{"formula": "anatase titania", "xc": "GGA-PBEsol", "lowest optical phonon at the zone centre (negative if imaginary) [cm⁻¹]": 139.5, "mean electronic relative permittivity": 6.716, "mean lattice thermal conductivity at 300 K [W/(m K)]": 9.439, "lattice thermal conductivity across the c axis at 300 K [W/(m K)]": 11.31, "lattice thermal conductivity along the c axis at 300 K [W/(m K)]": 5.702, "mean lattice thermal conductivity at 300 K with a single isotope of each element [W/(m K)]": 9.468, "experiment": "electronic permittivity 6.25 (anatase, single crystal, from square of refractive index); TiO2 (I41/amd): thermal conductivity 13.9 W/(m K) (film, 345 nm, in the basal plane, 295 K, beam-offset time-domain thermoreflectance), thermal conductivity 4.3 W/(m K) (film, 345 nm, along c, 295 K, time-domain thermoreflectance); TiO2 (anatase, I41/amd): thermal conductivity 5.7 W/(m K) (300 nm polycrystalline sputtered film, through-thickness, electrical conductivity below 3 S/m, pulsed light heating thermoreflectance)"}